## NaAsH4O5 (P21/m, 22 atoms per cell, diffraction)
Measured results
volume of the unit cell: 234.5 Å³

## Gd3Sc2Ga3O12 (garnet, Ia-3d, 160 atoms per cell, single crystal)
Measured results
volume of the unit cell: 1981 Å³

## ZnCO3 (calcite type (smithsonite), R-3c, hexagonal axes, 30 atoms per cell, 299 K, X-ray diffraction)
Measured results
volume of the unit cell: 281.7 Å³

## ZrMn2 (C14, P63/mmc, 12 atoms per cell)
Measured results
volume of the unit cell: 181.3 Å³

## BaPdSb2 (Cmcm, Z = 4, X-ray diffraction)
Measured results
volume of the unit cell: 443.1 Å³

## CaCO3 (Pnma, Z = 4, diffraction)
Measured results
volume of the unit cell: 227 Å³

## RbClO4 (cubic, F-43m, 24 atoms per cell, high-temperature phase, above 279 C)
Measured results
volume of the unit cell: 456.5 Å³

## TaGe2 (C40, P6222, Z = 3)
Measured results
volume of the unit cell: 142.3 Å³